monoclinic antimony(III) phosphate [P2_1/c] by vdW-DF-cx → net magnetic moment μ 0.00 Bohr magnetons per atom
tetragonal Rh3Pt5Zn4 [P4/mmm] by r2SCAN → net magnetic moment μ 0.00 Bohr magnetons per atom
Ti2NbFe5B2 [P4/mbm] by r2SCAN → net magnetic moment μ 0.00 Bohr magnetons per atom
orthorhombic Gd3RuO7 [Cmc2_1] by r2SCAN → net magnetic moment μ 0.64 Bohr magnetons per atom
rhombohedral GeAs2Te2Se2 [R-3m] by r²SCAN+D4 → net magnetic moment μ 0.00 Bohr magnetons per atom
monoclinic C4H5EuN2O7S [P2_1/c] by r²SCAN+rVV10 → net magnetic moment μ 0.30 Bohr magnetons per atom
orthorhombic YCrAs3 [Pmc2_1] by r2SCAN → net magnetic moment μ 0.00 Bohr magnetons per atom
inverse Heusler Fe2CoSi [F-43m], +2% biaxial strain in the (001) plane by r2SCAN → net magnetic moment μ 1.36 Bohr magnetons per atom [measured: unstrained Fe2CoSi (F-43m): saturation moment per atom = 1.3 μB (polycrystal, 1.8 K, SQUID magnetometry)]
tetragonal TlBi7O8Cl8 [P4mm] by HSE06+D3 → net magnetic moment μ 0.00 Bohr magnetons per atom
rhombohedral W3VCrN5 [R3m] by r2SCAN (remark: not the ground state) → net magnetic moment μ 0.48 Bohr magnetons per atom
tetragonal lead zirconium oxide [I4/m] by HSE06 → net magnetic moment μ 0.00 Bohr magnetons per atom
monoclinic K3Ce2ZrSe6 [C2/m] by r²SCAN+rVV10 → net magnetic moment μ 0.00 Bohr magnetons per atom
trigonal CaCo2O6 [P-31m], on the lattice of CaIr2O6 by TASK → net magnetic moment μ 0.44 Bohr magnetons per atom
tetragonal SrMnSbF [P4/nmm] by r2SCAN → net magnetic moment μ 0.00 Bohr magnetons per atom
monoclinic CsAg5Te4 [P2/c] by r2SCAN → net magnetic moment μ 0.00 Bohr magnetons per atom
cubic NaCaMnH6 [F-43m] by r2SCAN → net magnetic moment μ 0.00 Bohr magnetons per atom
cubic V3MnCo4 [Im-3m] by r²SCAN+rVV10 → net magnetic moment μ 1.22 Bohr magnetons per atom
monoclinic BC8N [Cc] by r2SCAN → net magnetic moment μ 0.00 Bohr magnetons per atom
orthorhombic CrRuP [Pnma], +1.6% biaxial strain in the (001) plane by r2SCAN → net magnetic moment μ 0.00 Bohr magnetons per atom
orthorhombic NpBC [Cmcm] by r2SCAN → net magnetic moment μ 0.00 Bohr magnetons per atom
orthorhombic MgNiGeO4 [Imma] by r²SCAN+U → net magnetic moment μ 0.00 Bohr magnetons per atom
orthorhombic ThCoC2 [Amm2] by r2SCAN → net magnetic moment μ 0.00 Bohr magnetons per atom
Fe2Co3Ge [P-3m1] by r2SCAN → net magnetic moment μ 1.82 Bohr magnetons per atom
triclinic BeCo23O24 [P1] by r²SCAN+U (remark: the magnetic order is undecided) → net magnetic moment μ 0.06 Bohr magnetons per atom